Simulation summary

According to r2SCAN meta-GGA, KCdZn2(BO3)2F [P-31c] (at 300 K) has a phonon thermal conductivity of 1.7 W/m·K, a lattice thermal conductivity of a polycrystal with 100 nm grains of 1.5 W/m·K, a lattice thermal diffusivity (D_lat) of 0.73 mm²/s and a volumetric heat capacity at constant volume of 2.32 MJ/(m³ K).

According to r2SCAN+rVV10, NbP2S6 [P1] (at 300 K) has a phonon thermal conductivity of 3.9 W/m·K, a κL (isotopically pure) of 3.9 W/m·K, a lattice thermal conductivity of a polycrystal with 100 nm grains of 2.5 W/m·K, a lattice thermal diffusivity (D_lat) of 2.5 mm²/s, a volumetric heat capacity at constant volume of 1.58 MJ/(m³ K) and a heat-capacity-weighted anharmonic linewidth-to-frequency ratio in percent of 1.5.

At the r2SCAN meta-GGA level, Sr4HfO6 [R-3c] (at 300 K) shows a phonon thermal conductivity of 2.9 W/m·K, a κL (isotopically pure) of 2.9 W/m·K, a lattice thermal conductivity of a polycrystal with 100 nm grains of 2.3 W/m·K, a lattice thermal diffusivity (D_lat) of 1.3 mm²/s, a volumetric heat capacity at constant volume of 2.27 MJ/(m³ K) and a heat-capacity-weighted anharmonic linewidth-to-frequency ratio in percent of 2.8.

At the r2SCAN meta-GGA level, ZnGa2O4 (zinc gallium oxide) [Imma] (at 300 K) shows a lattice thermal conductivity along the a axis of 20 W/m·K, a b-direction phonon thermal conductivity kph of 21 W/m·K and a LTC along the c-axis of 19 W/m·K. When ZnGa2O4 (Fd-3m) is measured, the thermal conductivity is 19.46 W/(m K) (polycrystal, 295 K). When ZnGa2O4 (spinel, Fd-3m) is measured, the thermal conductivity is 22.13 W/(m K) (single crystal, 298 K).

At the r2SCAN+U level, NiSeO4 (nickel(II) selenate) [Cmcm] (at 600 K) shows a phonon thermal conductivity of 5.2 W/m·K, a κL (isotopically pure) of 5.3 W/m·K, a lattice thermal conductivity of a polycrystal with 100 nm grains of 4.1 W/m·K, a lattice thermal diffusivity (D_lat) of 1.6 mm²/s, a volumetric heat capacity at constant volume of 3.20 MJ/(m³ K) and a heat-capacity-weighted anharmonic linewidth-to-frequency ratio in percent of 3.6.

At the r2SCAN meta-GGA level, SnBa2O2Se2 [I4/mmm] (at 300 K) shows a lattice thermal conductivity along the a axis of 5.4 W/m·K, a b-direction phonon thermal conductivity kph of 5.4 W/m·K and a LTC along the c-axis of 1.5 W/m·K.

At the r2SCAN+U level, CoNa2GeO4 [Pmn21] (at 600 K) shows a lattice thermal conductivity along the a axis of 6.3 W/m·K, a b-direction phonon thermal conductivity kph of 3.0 W/m·K and a LTC along the c-axis of 4.5 W/m·K.

At the r2SCAN meta-GGA level, Fe(IO3)3 [P63] (at 600 K) shows a lattice thermal conductivity along the a axis of 1.0 W/m·K, a b-direction phonon thermal conductivity kph of 1.0 W/m·K and a LTC along the c-axis of 0.83 W/m·K.

According to r2SCAN meta-GGA, AgSiBO4 [I-4] (at 300 K) has a lattice thermal conductivity along the a axis of 8.5 W/m·K, a b-direction phonon thermal conductivity kph of 8.5 W/m·K and a LTC along the c-axis of 6.2 W/m·K.

At the r2SCAN+rVV10 level, CuAlSnSe4 [I-4] (at 600 K) shows a lattice thermal conductivity along the a axis of 2.1 W/m·K, a b-direction phonon thermal conductivity kph of 2.1 W/m·K and a LTC along the c-axis of 2.7 W/m·K.

At the r2SCAN meta-GGA level, CeLi3Sb2 [P-3m1] (at 300 K) shows a lattice thermal conductivity along the a axis of 5.0 W/m·K, a b-direction phonon thermal conductivity kph of 5.0 W/m·K and a LTC along the c-axis of 4.4 W/m·K.

According to r2SCAN meta-GGA, Zn3MnSe4 [P-43m] (at 300 K) has a phonon thermal conductivity of 4.9 W/m·K, a κL (isotopically pure) of 4.9 W/m·K, a lattice thermal conductivity of a polycrystal with 100 nm grains of 2.3 W/m·K, a lattice thermal diffusivity (D_lat) of 2.9 mm²/s, a volumetric heat capacity at constant volume of 1.67 MJ/(m³ K) and a heat-capacity-weighted anharmonic linewidth-to-frequency ratio in percent of 2.1.